V<sub>2</sub>NiAl<sub>2</sub>B<sub>2</sub> (No. 65), (001) in-plane biaxial strain of -2%; r2SCAN; DOS within ~0.2 eV of E<sub>F</sub>: 0.561 states/eV per atom; E<sub>strain</sub>: 10.75 meV atom⁻¹; average of the two in-plane principal stresses (tension taken as positive): -8.222 GPa
In<sub>2</sub>GaAs<sub>2</sub>Sb (No. 164); PBEsol; DOS within ~0.2 eV of E<sub>F</sub>: 0.473 states/eV per atom; direction-averaged ω<sub>p</sub>: 6.190 eV; ω<sub>p</sub> (basal plane): 6.223 eV; ω<sub>p</sub> ∥ c: 6.123 eV; directionally averaged resistivity–mean free path product: 12.19 10⁻¹⁶ Ω m²; ρ<sub>0λ</sub> within the basal plane: 11.90 10⁻¹⁶ Ω m²
Au4Cr (I4/m); OFR2 (remark: not the ground state); DOS within ~0.2 eV of E<sub>F</sub>: 0.458 states/eV per atom; spin polarization P close to the Fermi level: 26.98 %; highest spin moment of any atom: 3.706 Bohr magnetons; vs measured: ordered moment 3.2 μB (Au4X structure, for Cr, literature magnetic measurement)
Ga<sub>4</sub>SSe<sub>3</sub>Te<sub>2</sub> (No. 160); MS-PBEl; DOS within ~0.2 eV of E<sub>F</sub>: 0.259 states/eV per atom
(100)-oriented Ni<sub>3</sub>Sn surface (No. 139), 3.8 Å thick film; LDA (remark: doubtful: the average over energy may be far from the value at the Fermi level itself, and can even change the other way); DOS within ~0.2 eV of E<sub>F</sub>: 1.437 states/eV per atom
(10-11)-oriented Mo<sub>3</sub>N<sub>2</sub> surface (No. 166), 9.8 Å thick film; r2SCAN+rVV10; DOS within ~0.2 eV of E<sub>F</sub>: 0.572 states/eV per atom
CsCl-type CdTe; HSE06; DOS within ~0.2 eV of E<sub>F</sub>: 0.585 states/eV per atom; mean Fermi velocity ⟨v<sub>F</sub>⟩: 9.679 10⁵ m/s
BeCo2Si (P4/mmm); HSE12s; DOS within ~0.2 eV of E<sub>F</sub>: 0.243 states/eV per atom; mean Fermi velocity ⟨v<sub>F</sub>⟩: 2.732 10⁵ m/s; G<sub>Hill</sub>: 163.3 GPa; isotropic Young's modulus in the Voigt–Reuss–Hill (VRH) scheme: 403.7 GPa; elastic tensor component C<sub>11</sub>: 454.7 GPa; elastic tensor component C<sub>12</sub>: 182.6 GPa
Ag<sub>2</sub>CuAl<sub>3</sub> (No. 6); r2SCAN+D3(BJ)-ATM; DOS within ~0.2 eV of E<sub>F</sub>: 0.291 states/eV per atom
Ru3Zn (P-6m2); LDA; DOS within ~0.2 eV of E<sub>F</sub>: 0.593 states/eV per atom; mean Fermi velocity ⟨v<sub>F</sub>⟩: 4.922 10⁵ m/s
HfW2SiC4 (P3m1); vdW-DF3-opt1; DOS within ~0.2 eV of E<sub>F</sub>: 0.231 states/eV per atom
LaNi2P2 (I4/mmm), -1% biaxial strain in the (001) plane; r2SCAN+SOC; DOS within ~0.2 eV of E<sub>F</sub>: 0.561 states/eV per atom; E<sub>strain</sub>: -3.008 meV atom⁻¹; average of the two in-plane principal stresses (tension taken as positive): 1.530 GPa
HfNbCu (No. 129); MS-PBEl; DOS within ~0.2 eV of E<sub>F</sub>: 0.794 states/eV per atom
L12 Pt<sub>3</sub>Cd, (001) in-plane biaxial strain of +1.6%; r2SCAN+SOC; DOS within ~0.2 eV of E<sub>F</sub>: 0.883 states/eV per atom; mean Fermi velocity ⟨v<sub>F</sub>⟩: 3.848 10⁵ m/s; E<sub>strain</sub>: 4.496 meV atom⁻¹; average of the two in-plane principal stresses (tension taken as positive): 2.619 GPa
CoNiPd2 (P-6m2); r2SCAN+rVV10; DOS within ~0.2 eV of E<sub>F</sub>: 0.974 states/eV per atom; spin polarization P close to the Fermi level: -72.49 %; highest spin moment of any atom: 2.129 Bohr magnetons
B2 RhFe (No. 221), lattice fixed to that of RhGa; LDA; DOS within ~0.2 eV of E<sub>F</sub>: 1.249 states/eV per atom; mean Fermi velocity ⟨v<sub>F</sub>⟩: 2.862 10⁵ m/s; spin polarization P close to the Fermi level: -63.89 %; G<sub>Hill</sub>: 73.02 GPa; isotropic Young's modulus in the Voigt–Reuss–Hill (VRH) scheme: 194.5 GPa; elastic tensor component C<sub>11</sub>: 247.6 GPa; vs measured: unstrained RhFe (Pm-3m): Young's modulus 170 GPa (measured Young's modulus)
Ti<sub>4</sub>ZnInO<sub>2</sub> (No. 187), (10-10) in-plane biaxial strain of +2.4%; HSE06; DOS within ~0.2 eV of E<sub>F</sub>: 0.474 states/eV per atom; E<sub>strain</sub>: 13.89 meV atom⁻¹; average of the two in-plane principal stresses (tension taken as positive): 6.555 GPa
Sc2Pd2Ga (Immm), (100) surface, 4.3 Å film; PBEsol; DOS within ~0.2 eV of E<sub>F</sub>: 0.828 states/eV per atom
Ti2Ni2In (P4/mbm); PBEsol; DOS within ~0.2 eV of E<sub>F</sub>: 0.645 states/eV per atom
VCrPt<sub>6</sub> (No. 123), (001) in-plane biaxial strain of +1.5%; HSE06 (remark: doubtful: the cells may be in different spin or electronic states, so their differences needn't come from the stated change); DOS within ~0.2 eV of E<sub>F</sub>: 0.515 states/eV per atom; spin polarization P close to the Fermi level: 34.93 %; highest spin moment of any atom: 3.528 Bohr magnetons; E<sub>strain</sub>: -4.624 meV atom⁻¹; average of the two in-plane principal stresses (tension taken as positive): 4.149 GPa
Mg<sub>3</sub>La<sub>4</sub>Ge (No. 123), (110) in-plane biaxial strain of +0.5%; PBEsol; DOS within ~0.2 eV of E<sub>F</sub>: 0.955 states/eV per atom; E<sub>strain</sub>: 0.386 meV atom⁻¹; average of the two in-plane principal stresses (tension taken as positive): 0.452 GPa
MgScNiCu (F-43m), (110) surface, 6.6 Å film; BLYP; DOS within ~0.2 eV of E<sub>F</sub>: 0.759 states/eV per atom
AgSn<sub>2</sub>Sb (No. 166); r2SCAN; DOS within ~0.2 eV of E<sub>F</sub>: 0.395 states/eV per atom; mean Fermi velocity ⟨v<sub>F</sub>⟩: 10.05 10⁵ m/s
MoP2 (C2/m), at 6 GPa; PBEsol; DOS within ~0.2 eV of E<sub>F</sub>: 0.202 states/eV per atom